{"compound": "monoclinic GdMoO4Cl(110) surface", "space_group": "C2/m", "system": "Cl-terminated, with O beneath, from the bulk band edges", "method": "r2SCAN", "surface ionization energy [eV]": 8.58}
{"compound": "orthorhombic Ho3Cu4Si4", "space_group": "Immm", "method": "r2SCAN", "bulk modulus [GPa]": 118}
{"compound": "NaTlFe2Se4", "space_group": "C2", "system": "on the lattice of NaTlFe2S4", "method": "PBEsol+DMFT", "largest lasting moment of a d shell in the paramagnet [μB]": 3.318, "largest instantaneous moment of a d shell [μB]": 3.492}
{"compound": "tetragonal PbBiO2Br", "space_group": "I4mm", "method": "PBEsol", "calculated smallest direct gap [eV]": 1.907, "lab value": "PbBiO2Br (alloy, I4/mmm): band gap = 2.47 eV (optical absorption edge)"}
{"compound": "triclinic Pd2OF2", "space_group": "P1", "method": "r²SCAN shifted to the HSE06 gap", "calculated onset above band gap [eV]": 0.23, "onset of direct absorption at 10 per μm [eV]": 1.65, "direct absorption at 589 nm [per μm]": 21, "efficiency of an ideal solar cell 0.5 μm thick by direct absorption [%]": 25.8}
{"compound": "tetragonal Ca4BiSbS", "space_group": "I4mm", "method": "r²SCAN+rVV10", "electrons per atom (filled shells, Bi 6s)": 1.8, "band centre from the valence band top (filled shells, Bi 6s) [eV]": -9.97, "electrons per atom (filled shells, Bi 6p)": 4.9, "band centre from the valence band top (filled shells, Bi 6p) [eV]": -1.36, "electrons per atom (filled shells, Sb 5s)": 1.8, "band centre from the valence band top (filled shells, Sb 5s) [eV]": -8.42}
{"compound": "Sr3Au", "space_group": "Cmcm", "method": "r²SCAN+rVV10", "electrons per atom (filled shells, Au 5d)": 9.9, "band centre from the Fermi level (filled shells, Au 5d) [eV]": -4.74}
{"compound": "Pm-3m RuAl(111) on R-3m B(10-11)", "method": "r²SCAN+rVV10", "shortest distance across [Å]": 1.89, "interface dipole [eV]": 0.06}
{"compound": "MgRh2P", "space_group": "Cmcm", "method": "r2SCAN", "resistivity times mean free path along worst axis [×10⁻¹⁶ Ω m²]": 30.0}
{"compound": "Rb2MoWCl12", "space_group": "R-3m", "method": "PBEsol", "density of states within about 0.4 eV of the Fermi level [states/eV per atom]": 0.539, "spin polarisation near the Fermi level [%]": 66.57, "largest spin moment on one atom [μB]": 1.089}
{"compound": "rhombohedral Sn4SiGe3", "space_group": "R3m", "method": "r2SCAN", "lattice constant a [Å]": 4.306, "lattice constant c [Å]": 42.55, "density [g/cm³]": 5.256, "mean distance to the nearest neighbour [Å]": 2.590, "shortest distance from Si to its first shell of neighbours [Å]": 2.578, "longest distance from Si to its first shell of neighbours [Å]": 2.610}
{"compound": "hexagonal CaAl2P2", "space_group": "P63/mmc", "method": "r2SCAN", "lattice thermal conductivity in its best direction at 300 K by the Boltzmann equation in r2SCAN [W/(m K)]": 18.48}
{"compound": "triclinic Sr(OH)Cl·4H2O", "space_group": "P-1", "method": "r²SCAN+rVV10", "electrons per atom (filled shells, O 2p)": 5.1, "band centre from the valence band top (filled shells, O 2p) [eV]": -3.01, "electrons per atom (filled shells, H 1s)": 0.4, "band centre from the valence band top (filled shells, H 1s) [eV]": -6.03, "electrons per atom (filled shells, Cl 3p)": 5.7, "band centre from the valence band top (filled shells, Cl 3p) [eV]": -0.48}
{"compound": "tetragonal NdIrSi3", "space_group": "I4mm", "system": "n-type carriers", "method": "r²SCAN with spin–orbit coupling", "remark": "The undoped crystal's own electrons and holes change the coefficient by 10 μV/K or more up to 10²¹ per cm³ at 300 K, up to 10²¹ at 600 K and up to 10²¹ at 900 K, and the second set's often at heavier doping and lower temperature too. Those values, of which some even have their sign reversed, hang on the overlap, and on giving electrons and holes the same relaxation time. In the DFT code and without spin-orbit coupling, HSE06 gives these bands no gap", "Seebeck coefficient at 900 K (doping 1e+18 per cm³) [μV/K]": 5, "Seebeck coefficient at 900 K (doping 1e+19 per cm³) [μV/K]": 5, "Seebeck coefficient at 900 K (doping 1e+20 per cm³) [μV/K]": 5, "Seebeck coefficient at 900 K (doping 1e+21 per cm³) [μV/K]": 3}
{"compound": "tetragonal NbRhPd2", "space_group": "P4/mmm", "method": "r2SCAN", "bulk modulus [GPa]": 234}
{"compound": "orthorhombic Nd4Ni7In8", "space_group": "Cmmm", "method": "r2SCAN", "electrons per atom (filled shells, Nd 5d)": 2.3, "band centre from the Fermi level (filled shells, Nd 5d) [eV]": -2.31, "electrons per atom (filled shells, Ni 3d)": 8.9, "band centre from the Fermi level (filled shells, Ni 3d) [eV]": -1.74, "electrons per atom (filled shells, In 5s)": 1.1, "band centre from the Fermi level (filled shells, In 5s) [eV]": -5.96}